ordered GaP₀.₅As₀.₅ in R3̄m | PBE | theoretical E_gap 0.00 eV; vs measured: GaP0.5As0.5 (alloy, F-43m): band gap = 2.0 eV (300 K)
ordered Sc₀.₅In₀.₅N in R3m, at 2.5 GPa | vdW-DF-cx | theoretical E_gap 1.37 eV
boron phosphate (BPO₄) in C222₁ | r2SCAN | theoretical E_gap 7.74 eV
Sc₂Ti₂O₇ in C2/m | HSE06 | theoretical E_gap 3.61 eV
CaMgAsI in Pmm2, +2% biaxial strain in the (001) plane | HSE06@PBE | theoretical E_gap 1.80 eV
PtI₂Br₂ in Cmmm | HSE06 | theoretical E_gap 0.00 eV
Na₂PtC₂ in P3̄m1 | r²SCAN+rVV10 | theoretical E_gap 0.39 eV
calcium fluorosilicate (CaSiF₆) in Fm3̄m | GW (G0W0@PBE) | theoretical E_gap 11.66 eV
PtAu in R3̄m | PBE | theoretical E_gap 0.00 eV; vs measured: Au0.5Pt0.5 (alloy): band gap = 0 eV (metallic, no gap)
ordered W₀.₅Mo₀.₅S₂ in P6̄m2, ε_biax = +2.25% in the (0001) plane | HSEsol | theoretical E_gap 1.03 eV; vs measured: unstrained W0.5Mo0.5S2 (alloy, P63/mmc): band gap = 1.4 eV (photoluminescence at ambient conditions)
Th₃Zr₂Pt₅Sn₅ in R3m | HSE06 | theoretical E_gap 1.08 eV
tantalum tetrachloride (TaCl₄) in C2/m | GW (G0W0@HSE06) | theoretical E_gap 3.26 eV
Pd₂AuSbSn in P3m1 | PBEsol | theoretical E_gap 0.00 eV
Ge₂SiO₄(BO₃) in P1 | DD-RSH-CAM with spin-orbit coupling | theoretical E_gap 7.31 eV
Ag2InGaS4 in I-4 | r²SCANh | theoretical E_gap 1.84 eV
LiGaGe in P6₃mc | PBE+D3(BJ) | theoretical E_gap 0.00 eV